Computed values

hybrid DFT (HSE06) gives a random alloy of Ga0.622Al0.378Sb (F-43m) a calculated band-gap energy of 1.32 eV.

PBEsol+D3(BJ) gives C2H3P (Cmc21, orthorhombic) a calculated band-gap energy of 2.77 eV.

DFT (r2SCAN) predicts that ZrCo2SiGe (Cmmm, orthorhombic) (1 + 1 superlattice) has a calculated band-gap energy of 0.00 eV.

AM05+SOC predicts that ilmenite-type MnMgO3 (remark: not the ground state) has a calculated band-gap energy of 1.28 eV.

M06-SX gives delafossite GaAgO2 (R-3m, rhombohedral) (at 10 GPa) a calculated band-gap energy of 2.63 eV. In experiments on GaAgO2 (R-3m) at ambient pressure, the optical gap is 2.38 eV (optical onset).

hybrid DFT (HSE06) gives ReKRbH9 (Pnma, orthorhombic) a calculated band-gap energy of 6.29 eV.

hybrid DFT (HSE06) gives InCa11P9 (Iba2, orthorhombic) a calculated band-gap energy of 2.10 eV.

r2SCAN+U+rVV10 gives Fe2CoTlCl8 (P-1, triclinic) a calculated band-gap energy of 0.00 eV.

DFT (r2SCAN) predicts that Zr3ScY2N6 (C2/m, monoclinic) has a calculated band-gap energy of 0.00 eV.

GW (G₀W₀@HSE06) gives Sb2Te2S (R-3m, rhombohedral) a calculated band-gap energy of 0.55 eV.

PBEsol0 gives In2Sc2N3F3 (C2, monoclinic) a calculated band-gap energy of 3.55 eV.